First-principles data

When rock-salt zinc oxide (ZnO) is calculated with DFT-PBEsol, the mean linear thermal expansivity at 300 K is 13.84 ×10⁻⁶ K⁻¹, the Gruneisen gamma at 300 K is 2.141, the isobaric heat capacity C$_p$ at T = 300 K is 44.22 J/(mol K) and the standard entropy at 298.15 K is 48.20 J/(mol K). Experimentally, ZnO (Fm-3m) has a linear thermal expansion coefficient of 15.9 10⁻⁶/K (nanostructure, 298 K, X-ray powder diffraction). Experimentally, ZnO (P63mc) has a heat capacity of 41 J/(mol K) (298 K). Experimentally, ZnO (zincite, P63mc) has a Grüneisen parameter of 0.814 (298 K) and a standard entropy of 43.9 J/(mol K) (298 K).
We ran DFT-PBEsol on Ir3Rh (space group Pm-3m) and found that its mean linear thermal expansivity at 300 K is 6.419 ×10⁻⁶ K⁻¹, its Gruneisen gamma at 300 K is 2.434, its isobaric heat capacity C$_p$ at T = 300 K is 99.20 J/(mol K) and its standard entropy at 298.15 K is 135.72 J/(mol K). In experiments on Ir0.75Rh0.25 (alloy, Fm-3m), the linear thermal expansion coefficient is 7.63 10⁻⁶/K (295 to 403 K, push-rod dilatometry).
When ordered TaAs$_{0.75}$P$_{0.25}$ (space group C2) is calculated with PET-OMAD-S (machine-learned potential), the mean linear thermal expansivity at 300 K is 6.341 ×10⁻⁶ K⁻¹, the Gruneisen gamma at 300 K is 1.535, the isobaric heat capacity C$_p$ at T = 300 K is 46.10 J/(mol K) and the standard entropy at 298.15 K is 59.08 J/(mol K).
We ran DFT-PBEsol on B1 sodium iodide (NaI) and found that its mean linear thermal expansivity at 300 K is 42.50 ×10⁻⁶ K⁻¹, its Gruneisen gamma at 300 K is 1.766, its isobaric heat capacity C$_p$ at T = 300 K is 52.26 J/(mol K) and its standard entropy at 298.15 K is 97.80 J/(mol K). Experimentally, NaI (Fm-3m) has a linear thermal expansion coefficient of 45 10⁻⁶/K (295 K, compiled room-temperature measurements), a Grüneisen parameter of 1.71 (283 K), a heat capacity of 52.1 J/(mol K) (298 K) and a standard entropy of 98.5 J/(mol K) (298 K).
We ran DFT-PBEsol on ScY$_3$B$_8$ (space group P6/mmm) and found that its mean linear thermal expansivity at 300 K is 5.972 ×10⁻⁶ K⁻¹, its Gruneisen gamma at 300 K is 1.228, its isobaric heat capacity C$_p$ at T = 300 K is 214.1 J/(mol K) and its standard entropy at 298.15 K is 172.6 J/(mol K).
When Sc$_2$ZrB$_6$ (space group R$\bar{3}$m) is calculated with DFT-PBEsol, the mean linear thermal expansivity at 300 K is 5.239 ×10⁻⁶ K⁻¹, the Gruneisen gamma at 300 K is 1.261, the isobaric heat capacity C$_p$ at T = 300 K is 146.07 J/(mol K) and the standard entropy at 298.15 K is 101.16 J/(mol K).
When rock-salt potassium bromide (KBr) is calculated with DFT-PBEsol, the mean linear thermal expansivity at 300 K is 40.14 ×10⁻⁶ K⁻¹, the Gruneisen gamma at 300 K is 1.615, the isobaric heat capacity C$_p$ at T = 300 K is 51.92 J/(mol K) and the standard entropy at 298.15 K is 96.38 J/(mol K). When it is measured, the linear thermal expansion coefficient is 43 10⁻⁶/K (cubic, single crystal), the Grüneisen parameter is 1.45 (298 K, thermodynamic Grüneisen parameter), the heat capacity is 52.3 J/(mol K) (300 K) and the standard entropy is 95.9 J/(mol K) (cubic, 298 K).
When CsCl-type AlIr is calculated with DFT-PBE, the mean linear thermal expansivity at 300 K is 8.408 ×10⁻⁶ K⁻¹, the Gruneisen gamma at 300 K is 2.119, the isobaric heat capacity C$_p$ at T = 300 K is 45.98 J/(mol K) and the standard entropy at 298.15 K is 56.74 J/(mol K).
We ran PET-OMAD-S (machine-learned potential) on Pb$_3$YS$_4$ (space group Pm$\bar{3}$m) and found that its mean linear thermal expansivity at 300 K is 20.68 ×10⁻⁶ K⁻¹, its Gruneisen gamma at 300 K is 2.362, its isobaric heat capacity C$_p$ at T = 300 K is 200.72 J/(mol K) and its standard entropy at 298.15 K is 335.60 J/(mol K).
We ran DFT-PBEsol on ordered AlSb$_{0.75}$P$_{0.25}$ (space group P$\bar{4}$3m) and found that its mean linear thermal expansivity at 300 K is 3.813 ×10⁻⁶ K⁻¹, its Gruneisen gamma at 300 K is 0.498, its isobaric heat capacity C$_p$ at T = 300 K is 44.80 J/(mol K) and its standard entropy at 298.15 K is 60.84 J/(mol K).
We ran PET-OMAD-S (machine-learned potential) on In (space group I4/mmm) (at 4 GPa) (remark: doubtful: it relaxed to a cell whose proportions differ from the given one's by over 8%) and found that its mean linear thermal expansivity at 300 K is 19.95 ×10⁻⁶ K⁻¹, its Gruneisen gamma at 300 K is 2.073, its isobaric heat capacity C$_p$ at T = 300 K is 25.53 J/(mol K) and its standard entropy at 298.15 K is 51.97 J/(mol K). Measurements on In (I4/mmm) at ambient pressure find a Grüneisen parameter of 2.42 (adiabatic decompression), a heat capacity of 26.74 J/(mol K) (298.15 K) and a standard entropy of 57.8 J/(mol K) (298.15 K, evaluated compilation). Measurements on In (face-centered tetragonal, I4/mmm) at ambient pressure find a linear thermal expansion coefficient of 32.1 10⁻⁶/K (293 K).
When rock-salt strontium sulfide (SrS) (at 3 GPa) is calculated with DFT-PBEsol, the mean linear thermal expansivity at 300 K is 10.39 ×10⁻⁶ K⁻¹, the Gruneisen gamma at 300 K is 1.341, the isobaric heat capacity C$_p$ at T = 300 K is 47.44 J/(mol K) and the standard entropy at 298.15 K is 64.60 J/(mol K). In the lab, SrS (Fm-3m) at ambient pressure shows a heat capacity of 48.7 J/(mol K) (298 K). In the lab, SrS (cubic, Fm-3m) at ambient pressure shows a standard entropy of 68.2 J/(mol K) (298 K). In the lab, SrS (rock salt, Fm-3m) at ambient pressure shows a linear thermal expansion coefficient of 14 10⁻⁶/K (298 K).